DFT (r2SCAN) predicts that Cd2I6Zn in No. 14 has a B0 of 10 GPa.

DFT (r2SCAN) gives F6MgPt in No. 148 a phonon free energy Fph(50 K) of 60 meV per atom, a phonon free energy Fph(100 K) of 58 meV per atom, a phonon free energy Fph(200 K) of 47 meV per atom, a phonon free energy Fph(298 K) of 29 meV per atom, a phonon free energy Fph(600 K) of -66 meV per atom and a phonon free energy Fph(1000 K) of -247 meV per atom.

HSE06 + SOC gives Ge/Ge0.15625Si0.84375, strained to Si0.3125Ge0.6875 (001) a conduction band offset ΔEc (positive if lower in the first layer) of -0.590 eV, a valence band offset ΔEv (positive if lower in the second layer) of 0.611 eV, a calculated Eg(first layer) of 0.699 eV and a calculated Eg(second layer) of 0.721 eV.

r2SCAN+U predicts that Cr2MnNa2O6 in No. 12 has a m(Mn) of 2.68 μ_B.

r2SCAN+rVV10 predicts that amorphous Al0.74Si0.26O1.375N0.17 (remark: a learned potential made the glass) has a minimum thermal conductivity at room temperature (Cahill-Pohl model) of 1.4 W/mK, a Cahill–Pohl κ_min(T → ∞) of 1.8 W/mK, a longitudinal acoustic velocity of 7.89 km/s and a shear wave velocity of 4.38 km/s.

r2SCAN + SOC gives mobile electrons in Ho(OH)3 (holmium hydroxide) in No. 176 a peak τ-scaled power factor σS²/τ at room temperature of 3.0 ×10¹⁰ W/(m K² s), a peak τ-scaled power factor σS²/τ at 600 K of 8.2 ×10¹⁰ W/(m K² s) and a peak τ-scaled power factor σS²/τ at 900 K of 14 ×10¹⁰ W/(m K² s).

DFT (r2SCAN) gives the 119Sn Mössbauer spectrum of Sn4Y5 in No. 193 an average isomer shift relative to CaSnO3 or SnO2 of 1.90 mm/s.

DFT (r2SCAN) predicts that a SbSr2(100) slab in No. 139 (7.4-Å-thick slab) has a calculated E_gap of 0.00 eV.

DFT (r2SCAN) gives CoNi14V in No. 38 a principal EFG component Vzz at the V site of -1.13 ×10²¹ V/m², a ηQ(V) of 0.37, a magnitude of CQ(V) of 1.43 MHz, a highest ν_NQR(V) of 0.301 MHz, a principal EFG component Vzz at the Co site of 0.94 ×10²¹ V/m² and a ηQ(Co) of 0.92.

hybrid DFT (HSE06) gives Rb3Cu2AuCl8 in P-3m1 a calculated band gap including spin-orbit coupling of 0.00 eV.

PET-OMAD-S (machine-learned potential) predicts that Ba2AuCu in R3m has a C44 of 0.96 GPa, a Poisson's ratio (Voigt–Reuss–Hill average) of 0.251, a polycrystalline longitudinal sound velocity of 1.627 km/s, a polycrystalline shear wave velocity of 0.938 km/s and an elastic-constant Debye temperature TD of 92.22 K.

In the lab, unstrained SrHfO3 (Pnma) shows a static permittivity of 31 (ceramic, at 1 MHz). r2SCAN+D3(BJ)-ATM gives SrHfO3 in Cmcm (on the lattice of SrPtO3) a static dielectric constant ε0 of 20.1.

DFT (r2SCAN) predicts that Al2O14P4Sr in No. 2 has a principal EFG component Vzz at the Sr site of 11.5 ×10²¹ V/m², a ηQ(Sr) of 0.63, a magnitude of CQ(Sr) of 84.9 MHz and a highest ν_NQR(Sr) of 13.7 MHz.

As measured, Cu8K3S6 (C2/m) has a volume of 18.72 Å³/atom (diffraction). DFT (r2SCAN) gives Cu8K3S6 in No. 12 a cell volume per atom of 18.3 Å³ per atom.

DFT (r2SCAN) gives Co5Hf6Ru in No. 71 a D(EF) with spin-orbit interaction of 0.41 per eV per atom and a cohesive energy including spin-orbit coupling of 5.93 eV/atom.

DFT (r2SCAN) predicts that Mg4AgZn3 in R-3m has a first-neighbor distance r(Mg–Zn) of 2.82 angstrom and a first-neighbor distance r(Mg–Ag) of 2.84 angstrom.